Simulation summary

HfNbSn4 in I4/mcm, no. 140 by r²SCAN => mean atomic volume 23.7 A^3/atom
CaAl2As2 in R-3m, no. 166 by r²SCAN => mean atomic volume 23.3 A^3/atom
AcGaN2 in P2_1/c, no. 14 by r²SCAN => mean atomic volume 16.3 A^3/atom
PbZrO3 (lead zirconate) in P2_1/c, no. 14 by r²SCAN => mean atomic volume 15.0 A^3/atom; vs measured: PbZrO3 (Pbam): volume 14.25 Å³/atom (300 K, diffraction)
α-strontium uranate by GGA-PBEsol => mean atomic volume 13.5 A^3/atom
Ca2PbSnCl8 in P2/m by r²SCAN+rVV10 => mean atomic volume 29.1 A^3/atom
ordered Hf1.5Ti0.5AlC in P3m1, no. 156 by HSE => mean atomic volume 15.9 A^3/atom
BaAu4Sn6 in P-6m2, no. 187 by r²SCAN => mean atomic volume 24.9 A^3/atom
Al2O3 (alumina) in C2/c, no. 15 by r²SCAN => mean atomic volume 11.6 A^3/atom; vs measured: Al2O3 (R-3c): volume 8.47 Å³/atom (diffraction)
MgNi2Te3 in P6_322, no. 182, (0001)-plane biaxial strain: +0.8% by HSE => mean atomic volume 20.7 A^3/atom
L10 NiPt in P4/mmm, no. 123 by r²SCAN => mean atomic volume 13.1 A^3/atom
Ti2CuSi2 in C2/m by r²SCAN => mean atomic volume 14.2 A^3/atom
CaPdGa4 in Pmma, no. 51 by r²SCAN => mean atomic volume 18.6 A^3/atom
LaRu2P in Cmcm, no. 63 by r²SCAN => mean atomic volume 18.2 A^3/atom
Rb2PdWS4 in Fddd by r²SCAN+rVV10 => mean atomic volume 27.1 A^3/atom
SrYO(BO3) in P-62m, no. 189 by r²SCAN => mean atomic volume 14.2 A^3/atom
YNi2Cu4 in I4/mmm, no. 139 by MACE-MPA-0 (machine-learned potential) => mean atomic volume 13.9 A^3/atom
NiGeSi2O7 in P1 by r²SCAN+U => mean atomic volume 10.2 A^3/atom
C4H5BrClN3 in P-1, no. 2, (001)-plane biaxial strain: +4.5% by PET-OMAD-S+D3(BJ) (machine-learned potential) => mean atomic volume 11.9 A^3/atom; vs measured: unstrained C4H5BrClN3 (P-1): volume 11.97 Å³/atom (158 K, diffraction)
LaAgSb2 in P4/nmm, no. 129 by RPBE => mean atomic volume 27.8 A^3/atom
CaTiGe2O7 in C2, no. 5 by r²SCAN => mean atomic volume 12.4 A^3/atom
K2V3O8 fresnoite by r²SCAN+U => mean atomic volume 16.0 A^3/atom
Mn2Co2Ir2AlSi in P-4m2, no. 115 by r²SCAN => mean atomic volume 12.5 A^3/atom
HfZrVTe6 in Cm, no. 8, spin-restricted by r²SCAN+D3(BJ) => mean atomic volume 28.8 A^3/atom